DFT results

The neutral V<sub>Cu</sub> defect in La<sub>3</sub>CuO<sub>2</sub>S<sub>3</sub> [Pnma] (copper chemical potential at its upper limit) was studied in r2SCAN meta-GGA, where its formation energy E<sub>f</sub> equals 0.82 eV.
Within r2SCAN meta-GGA, AgRhF4 [C2/c] is found to have a B/G ratio of 3.12, a longitudinal sound velocity v<sub>L</sub> of 3.23 km/s, a transverse elastic wave velocity v<sub>t</sub> of 1.53 km/s, a Debye velocity of 1.72 km/s, a θ<sub>D</sub> of 211 K and an amorphous limit of the lattice thermal conductivity of 0.59 W/mK.
Within DFT (PBEsol), CaH4O2Cl2 [C2/m] is found to have an optical absorption threshold at 10 per micron of 6.175 eV, a reflectivity R(λ = 589 nm) of 5.596 %, a n at 589 nm of 1.620, an optical constant k at λ = 589 nm of 0.000, a n at 193 nm of 2.099 and an optical constant k at λ = 193 nm of 0.240.
Within PET-MAD-S 1.6 (machine-learned potential), CdZn3Hg2S5Se [Cm] (remark: without LO-TO splitting) is found to have a highest phonon wavenumber at q = 0 (without LO–TO splitting) of 316 cm⁻¹.
Within r2SCAN meta-GGA, Y<sub>2</sub>PtZn<sub>16</sub> [R3m] is found to have a wavelength of the reflectance dip of 570 nm and a reflectivity at the dip of 54 %.
The neutral O<sub>i</sub> defect in Sr<sub>2</sub>Pd<sub>3</sub>InGe<sub>4</sub> [P-4m2] (30-atom simulation cell) was studied in v2-sregTM, where its mean density of states in a window of roughly ±0.4 eV centred on E<sub>F</sub> equals 0.401 states/eV per atom.
Within r2SCAN meta-GGA, V3Mo5 [P4/mmm] (at 4 GPa) (remark: without LO-TO splitting) is found to have a highest phonon wavenumber at q = 0 (without LO–TO splitting) of 317 cm⁻¹.
YAg [Pm-3m] was studied in DFT (PBEsol), where its V/N equals 23.0 Å^3/atom. In the lab, it shows a volume of 23.52 Å³/atom (diffraction).
LaPtInGa<sub>2</sub> [P4/nmm] was studied in r2SCAN meta-GGA, where its DOS(E<sub>F</sub>) (with SOC) equals 0.38 per eV per atom.
Within r²SCAN+U, MgNi<sub>2</sub>O<sub>3</sub> [P-3m1] (for T = 600 K) is found to have a median mean free path of heat carriers of 20 nm, a v<sub>median</sub> of heat-carrying phonons of 4.0 km/s and a τ<sub>median</sub> of heat-conducting phonons of 4.3 ps.
Ca<sub>2</sub>Pt<sub>3</sub>AuGa<sub>4</sub> [P-4m2] was studied in r2SCAN meta-GGA, where its CIE L* equals 84, its a* equals 3, its b* coordinate in CIELAB colour space equals 3 and its CIELAB chroma C* equals 4.
Within r²SCAN+rVV10, HgCdI4 [P-4m2] is found to have an average partial charge on mercury by Bader partitioning of 0.45 e, an average partial charge on cadmium by Bader partitioning of 0.82 e and an average partial charge on iodine by Bader partitioning of -0.32 e.
Bi vacancy in Ag2BiSbSe4 [Imma] (in the growth that favours it most) was studied in r²SCAN with HSE06 band edges, where its midgap formation energy equals -0.52 eV.
MgRh3C [Pm-3m] was studied in r2SCAN meta-GGA, where its number of electrons in occupied 4d states per Rh atom equals 8.2, its mean energy of the filled rhodium 4d states measured from the Fermi level equals -2.69 eV, its number of electrons in occupied 2p states per C atom equals 3.2 and its mean energy of the filled carbon 2p states measured from the Fermi level equals -5.91 eV.
Within r2SCAN meta-GGA, Hf4TiRh5 [P4/mmm] is found to have a reflectance at 450 nm of 35 %, a reflectance at 550 nm of 34 %, a reflectance at 633 nm of 48 % and a reflectance at 650 nm of 51 %.
The (100) surface of PdAl3 [Pnma] (6.7 Å film) was studied in DFT-LDA (remark: doubtful: it includes the strain energy of another functional's geometry), where its surface energy γ equals 1.35 J/m2.